LaAuSe₂ (No. 58), (010)-plane biaxial strain: -1.5% by HSE06 hybrid DFT => calculated smallest direct gap 2.304 eV, energy relative to the unstrained cell 1.516 meV/atom, mean in-plane stress, positive in tension -0.566 GPa
bismuth selenoiodide (No. 11), (100)-plane biaxial strain: +0.5% by HSE06+D3(BJ) => calculated smallest direct gap 2.113 eV; vs experiment: BiSeI (Pnma): smallest direct gap 1.39 eV (film, room-temperature photoluminescence peak)
Sr₂AuP (No. 160), at the lattice parameters of Ba₂AuP by GW (G0W0@r2SCAN) => calculated smallest direct gap 1.649 eV
C10H10O2S2 (C2/c), -1.5% biaxial strain in the (010) plane by HSE06+D3 => calculated smallest direct gap 4.784 eV, energy relative to the unstrained cell 0.591 meV/atom, mean in-plane stress, positive in tension -0.472 GPa
ordered Hg₀.₂Mg₀.₈S₀.₄Te₀.₆ (No. 160) by GGA-PBEsol => calculated smallest direct gap 0.374 eV
Zn₃SSe₂ (No. 9), (010) facet, film 5.9 angstroms in thickness by HSE06 hybrid DFT => calculated smallest direct gap 3.035 eV
Cs2NaLiTe2 (P-4m2) by HSE06 hybrid DFT => calculated smallest direct gap 3.183 eV
MgYNO (No. 123) by HSE06 hybrid DFT => calculated smallest direct gap 2.219 eV
orthorhombic silver indium selenide by HSE06 hybrid DFT => calculated smallest direct gap 1.072 eV; vs experiment: AgInSe2 (I-42d): band gap 1.23 eV (approximate)
Cs6OSe2 (P-3m1), on the lattice of Cs6OPo2 by HSE06 hybrid DFT => calculated smallest direct gap 2.317 eV
ordered Cs₁.₅Rb₀.₅Te (No. 115) by HSE06 hybrid DFT => calculated smallest direct gap 2.567 eV
ordered PbS₀.₇₅Se₀.₂₅ (No. 123), at the lattice parameters of Ca₄S₃Se by HSE06 hybrid DFT => calculated smallest direct gap 0.161 eV
ordered MgS₀.₂₅Se₀.₅Te₀.₂₅ (No. 25), external pressure of 2 GPa by PBE0@PBE => calculated smallest direct gap 3.550 eV
Li2AgAsI6 (R-3) by B3PW91 => calculated smallest direct gap 3.192 eV
PbSiO₄ (No. 82) by DFT-LDA (remark: doubtful: it relaxed to a cell whose proportions differ from the given one's by over 8%) => calculated smallest direct gap 2.520 eV
FrK₃Br₄ (No. 65) by WC => calculated smallest direct gap 4.006 eV
ordered Ga₀.₈Al₀.₂As (No. 82) by HISS => calculated smallest direct gap 2.177 eV, hole mass (harmonic mean over directions) 0.179 m_e, shear modulus (Hill average) 51.78 GPa, Young's modulus (Hill average) 127.8 GPa, Poisson's ratio (Hill average) 0.234, Vickers hardness (empirical estimate) 7.819 GPa; vs experiment: Ga0.8Al0.2As (alloy, F-43m): band gap 1.76 eV (film, low temperature, -400 mV bias, photocurrent onset)
cesium selenite (No. 150) by HSEsol => calculated smallest direct gap 5.519 eV
calcium peroxide (No. 139), external pressure of 4 GPa by v2-sregTM => calculated smallest direct gap 3.061 eV
NaSbS2 (C2/m) by GGA-PBEsol => calculated smallest direct gap 0.228 eV; vs experiment: NaSbS2 (alloy, Fm-3m): smallest direct gap 2.0 eV (film, optical absorption)
scheelite-type zirconium silicate, external pressure of 4 GPa by HSE06 hybrid DFT => calculated smallest direct gap 6.210 eV, median energy of the optical transitions 11.80 eV
C₄H₇BrINO₂ (No. 9) by LAK => calculated smallest direct gap 3.039 eV
ordered In₀.₄Ga₀.₆P₀.₈As₀.₂ (No. 8), external pressure of 4 GPa by GW (G0W0@r2SCAN) => calculated smallest direct gap 2.086 eV
magnesium metaphosphate (No. 12) by r2SCAN+D3(BJ) => calculated smallest direct gap 6.232 eV
KClF₆ (No. 148) by HSE06 hybrid DFT => calculated smallest direct gap 4.488 eV
ordered Sr₀.₅Ca₀.₅Te₂ (No. 125), [110] axis strained by +1.6%, remaining dimensions unchanged by HSE06 hybrid DFT => calculated smallest direct gap 1.733 eV, energy relative to the unstrained cell 2.436 meV/atom, uniaxial stress, positive in tension 1.494 GPa
MgZn2In2Se6 (P1) by AK13 => calculated smallest direct gap 2.139 eV
CsGaSe₂ (No. 15), external pressure of 0.5 GPa by r2SCAN50 => calculated smallest direct gap 6.087 eV
Al7NP6 (I-4m2), on the lattice of Ga7NP6 by HSE06 hybrid DFT => calculated smallest direct gap 2.167 eV
monoclinic AgCNS, [010], [100] shear strain component = +4.5% by HSE06 hybrid DFT => calculated smallest direct gap 3.952 eV, energy relative to the unstrained cell 1.050 meV/atom, shear stress 0.414 GPa
NaSr₂Fe₂N₃ (No. 15), uniaxial strain ε = -4.5% along [100] by GGA-PBEsol => calculated smallest direct gap 0.351 eV
Rb₂AuI (No. 225), at the lattice parameters of Cs₂AuI by HSE06 hybrid DFT => calculated smallest direct gap 3.225 eV